## Ag2AuSn (space group P-6m2, hexagonal)
PBEsol results
mean atomic volume: 18.8 Å³/atom

## GaN2Y (space group P-4m2, tetragonal), -3% biaxial strain in the (001) plane
r²SCAN results
computed E_gap: 0.93 eV

## Pd3CuH2 (space group P-4m2)
PBEsol with the coupling to phonons results
Sommerfeld coefficient: 4.20 mJ/(mol K²)

## ZrNI (space group R-3m)
r²SCAN+rVV10 results
formation enthalpy: -1.65 eV per atom

## orthorhombic GeNi (space group Pnma, orthorhombic), no spin
r²SCAN results
D_calc: 8.21 g cm⁻³
atomization energy per atom: 4.53 eV per atom
Fermi-level density of states: 0.28 per eV per atom

## ScPdP (space group F-43m)
r²SCAN+rVV10 results
static dielectric constant ε0: 17.6

## CS3Cl4 (space group P-1)
r²SCAN+D4 results
D_calc: 1.81 g cm⁻³
signed distance to the hull of all other phases (positive above): 185 meV atom⁻¹

## AsGa, at 8 GPa
PBEsol results
compression modulus: 104 GPa
lab value: AsGa (zincblende, F-43m) at ambient pressure: bulk modulus = 75.5 GPa (300 K)

## cubic Na3SbSe4 (space group I-43m), +1% biaxial strain in the (001) plane
revPBE results
mean atomic volume: 29.5 Å³/atom
lab value: unstrained Na3SbSe4 (I-43m): volume = 26.38 Å³/atom (diffraction)

## Li (space group Im-3m, cubic)
PBEsol results
stiffness matrix element C44: 10.72 GPa
Poisson's ratio from the Hill-averaged bulk and shear moduli: 0.359
lab value: C44 = 10.8 GPa (bcc, 78 K), Poisson's ratio = 0.36 (bcc, polycrystal, derived from measured elastic moduli)

## CoCs2F6Rb (space group Fm-3m, cubic)
r²SCAN results
magnetic moment per atom: 0.00 Bohr magnetons per atom

## CaCl5CsZn (space group C2/c, monoclinic)
r²SCAN+rVV10 results
D_calc: 2.81 g cm⁻³
signed distance to the hull of all other phases (positive above): 33 meV atom⁻¹
atomization energy per atom: 3.59 eV per atom

## MgS3Si (space group R-3, rhombohedral)
PET-OMAD-S (machine-learned potential) results
remark: without LO-TO splitting
highest Γ-point phonon frequency: 465 cm⁻¹

## B2 PdCu (space group Pm-3m), at 5 GPa
r²SCAN results
electron-phonon coupling strength λ: 0.095
average distance an electron travels between collisions at room temperature: 35.83 nm

## Li3Tl (space group Fm-3m, cubic)
r²SCAN results
D_calc: 5.11 g cm⁻³
signed distance to the hull of all other phases (positive above): -6 meV atom⁻¹
atomization energy per atom: 1.96 eV per atom
Fermi-level density of states: 0.36 per eV per atom

## CuF2 (space group Pbca, orthorhombic)
a learned potential, quasi-harmonic to first order, on a structure that the potential relaxed and DFT didn't results
direction-averaged linear CTE at room temperature (MLIP): 20.6 ×10⁻⁶ K⁻¹
average Grüneisen parameter at room temperature from a machine-learning potential: 1.16
αV KT (300 K, ML potential): 3.71 MPa/K
lattice thermal expansion coefficient (1/a)(da/dT) at room temperature with an ML potential: 4.3 ×10⁻⁶ K⁻¹
b-axis CTE at room temperature (ML potential): 13.6 ×10⁻⁶ K⁻¹
axial thermal expansivity (1/c)(dc/dT) at room temperature from an ML potential: 43.8 ×10⁻⁶ K⁻¹

## CuF3K (space group Pm-3m, cubic)
r²SCAN results
magnetic moment per atom: 0.20 Bohr magnetons per atom

## CaI6Sc2 (space group P312, trigonal)
r²SCAN+rVV10 results
formation enthalpy: -1.44 eV per atom

## GaGeNi3Zn (space group P-6m2, hexagonal)
PBEsol results
ρ(300 K): 9.3 μΩ-cm

## BF4Rb (space group I4_1/amd, tetragonal)
r²SCAN0 results
magnetic moment per atom: 0.00 Bohr magnetons per atom

## La2SnBr2 (space group R-3m)
r²SCAN+rVV10 results
computed minimum vertical gap of the isolated monolayer minus its band gap: 0.20 eV
IP of the freestanding monolayer: 4.33 eV
vacuum level difference across the freestanding monolayer: 0.00 eV
computed Eg(monolayer) − Eg(bulk): 0.08 eV
total magnetic moment per area of an isolated single layer: 0 μB per nm²

## delafossite CuLaO2, at 4 GPa
PBEsol results
computed minimum direct band gap: 2.395 eV

## Co2Cu3O10V2 (space group P-3m1, trigonal)
r²SCAN results
magnetic moment per atom: 0.00 Bohr magnetons per atom

## HfO6Se2 (space group P-3, trigonal)
PBE results
D_calc: 4.17 g cm⁻³
signed distance to the hull of all other phases (positive above): 23 meV atom⁻¹
atomization energy per atom: 5.04 eV per atom

## F4K2OTe (space group Cmcm, orthorhombic)
HSE06 results
computed direct band gap: 6.55 eV

## Al2BP3 (space group I-4m2, tetragonal)
PET-OMat-S (machine-learned potential) results
mean atomic volume: 17.6 Å³/atom

## half-Heusler CoNbSb
WC results
computed E_gap: 0.00 eV

## AgO3Ta (space group R-3c, rhombohedral), ion: Mn4+
r²SCAN+U, scaled to measurement results
r2SCAN+U ²E → ⁴A₂ transition energy of Mn⁴⁺: 1.77 eV

## InGaS2, sheet, +1% biaxial strain in its plane
PBEsol results
computed E_gap: 1.84 eV

## rocksalt SSc (space group Fm-3m, cubic)
PBEsol results
mean atomic volume: 17.0 Å³/atom
lab value: volume = 17.23 Å³/atom (diffraction)

## fluorite-type AuGa2, at 5 GPa
PBE+D3 results
remark: without LO-TO splitting
highest Γ-point phonon frequency: 170 cm⁻¹

## ZrTiSe4 (space group P2/m), sheet, 2 layers
PBE+D3(BJ) results
cleavage energy: 0.53 J m⁻²